DFT results

[HSE06+D3] rhombohedral InKS2 in #166: calculated band gap = 3.22 eV
[MACE-MPA-0 (machine-learned potential)] monoclinic Nb2InScO8 in #3: shear modulus (Hill average) = 58.92 GPa, Young's modulus (Hill average) = 157.0 GPa, Poisson's ratio (Hill average) = 0.333, longitudinal speed of sound in a polycrystal = 6.654 km/s, transverse speed of sound in a polycrystal = 3.332 km/s, elastic Debye temperature = 481.4 K
[DFT-PBE] Ta2ReRu in Fm-3m: shear modulus = 113.8 GPa, Young's modulus = 299 GPa
[DFT-PBEsol] trigonal AlInP2 in #156, -4.5% equibiaxial strain in (0001): lattice constant a = 3.817 Å, lattice constant c = 6.751 Å, density = 3.973 g/cm³, mean distance to the nearest neighbour = 2.373 Å, shortest distance from Al to its first shell of neighbours = 2.346 Å, longest distance from Al to its first shell of neighbours = 2.347 Å
[DFT (r2SCAN)] Cs2Sr2W3O12 in C2: electronic permittivity = 2.74, lowest optical vibration at Γ = 38 cm⁻¹, highest vibration at Γ, with the longitudinal shift = 949 cm⁻¹
[r²SCAN+rVV10] WAs2Te2 in P3m1: static dielectric constant = 13.4
[r²SCAN+U] Li2Ag2Cr5O10 in P-3m1: formation energy = -2.00 eV/atom
[DFT (r2SCAN)] monoclinic ZnLi2O2 in #14: volume = 9.3 Å³/atom
[r²SCAN+rVV10] tetragonal AlGaMgTe4 in #82: density = 4.68 g/cm³, energy above competing phases = 0 meV/atom, cohesive energy = 3.29 eV/atom
[DFT-PBE] orthorhombic Eu(OH)2·H2O in #26: net magnetic moment = 0.87 μB/atom
[r²SCAN+rVV10] Cs2PdBr4 in P4/mmm, (111) surface: surface energy = 0.18 J/m2
[DFT-PBE] zinc-blende SnGe: lattice constant a = 6.216 Å, density = 5.290 g/cm³, mean distance to the nearest neighbour = 2.692 Å, shortest distance between two atoms other than H = 2.692 Å
[DFT-PBEsol] calcite-type gallium borate in #167: lowest optical phonon at the zone centre (negative if imaginary) = 214.7 cm⁻¹, mean lattice thermal conductivity at 300 K = 16.28 W/(m K), lattice thermal conductivity across the c axis at 300 K = 16.07 W/(m K), lattice thermal conductivity along the c axis at 300 K = 16.70 W/(m K), mean lattice thermal conductivity at 300 K with a single isotope of each element = 16.55 W/(m K)
[DFT (r2SCAN)] tetragonal ZnBa2N2 in #139, -2% equibiaxial strain in (100): mean electron effective mass = 0.63 m_e
[Stillinger-Weber (force field)] trigonal Cd4TeSSe2 in #156, superlattice period 2 + 2: volume = 28.4 Å³/atom
[DFT (r2SCAN)] trigonal Au3KS2 in #164: density = 7.10 g/cm³, energy above competing phases = 16 meV/atom, cohesive energy = 3.33 eV/atom
[DFT (r2SCAN)] cubic MgCaGe in #216 (remark: doubtful: it includes the strain energy of another functional's geometry): energy of mixing from Mg2Ge and Ca2Ge in the Fm-3m structure = -41.72 meV/atom
[PBEsol with the coupling to phonons] SrPdP in P-6m2: Sommerfeld coefficient γ = 4.29 mJ/(mol K²)
[hybrid DFT (HSE06)] orthorhombic La6O5I6 in #25: calculated least direct gap = 1.64 eV
[DFT-PBE] hexagonal Ni5Th in #191: largest atomic moment = 0.28 μB, magnetisation = 0.15 T, size of the spin polarisation at Fermi level = 40 %, lead of parallel spins over the best other order = 5 meV per magnetic atom
[DFT-PBE] rhombohedral ZrAs2O7 (zirconium pyroarsenate) in #148: volume = 18.1 Å³/atom
[r²SCAN+rVV10] monoclinic MoNbO5Cl in #4: calculated least direct gap = 2.73 eV
[DFT (LDA)] rock-salt barium telluride, -0.75% strain applied along the [110] axis: volume = 40.4 Å³/atom; vs expt.: unstrained BaTe (Fm-3m): volume = 42.62 Å³/atom (diffraction)
[hybrid DFT (HSE06)] 2H-gallium(II) sulfide: calculated band gap = 2.34 eV; vs expt.: band gap = 2.5 eV
[DFT (r2SCAN)] rhombohedral AlTlO2 in #155: Fröhlich coupling α of the electrons = 2.98, binding of the electrons' large polaron = 110.2 meV, Fröhlich coupling α of the holes = 4.26, binding of the holes' large polaron = 159.7 meV, electronic permittivity behind the polarons = 4.91, static permittivity behind the polarons = 27.5
[DFT-PBEsol] cubic Ag2Na in #227: lattice constant a = 7.850 Å, density = 6.555 g/cm³, mean distance to the nearest neighbour = 2.935 Å; vs expt.: a = 7.91 Å (MgCu2 type)
[LDA (VWN)] BC8 silicon (remark: doubtful: it includes the strain energy of another functional's geometry): energy relative to the Cmcm structure = 22.45 meV/atom
[DFT (r2SCAN)] monoclinic CrLi3H4O in #8: density = 1.99 g/cm³, cohesive energy = 3.05 eV/atom
[DFT (r2SCAN)] orthorhombic Ni2TaZrP2 in #31: net magnetic moment = 0.00 μB/atom
[DFT (r2SCAN)] orthorhombic Pt2Pd7RuMn2 in #65: density = 12.49 g/cm³, energy above competing phases = 54 meV/atom, cohesive energy = 4.64 eV/atom, states at Fermi level = 0.62 per eV per atom
[r²SCANh] tetragonal AlNaP2 in #119: calculated least direct gap = 0.23 eV, density = 2.42 g/cm³, energy above competing phases = 281 meV/atom
[DFT (r2SCAN)] tetragonal Pt2Tc in #139: density = 18.24 g/cm³, energy above competing phases = 1 meV/atom, cohesive energy = 6.08 eV/atom, states at Fermi level = 0.79 per eV per atom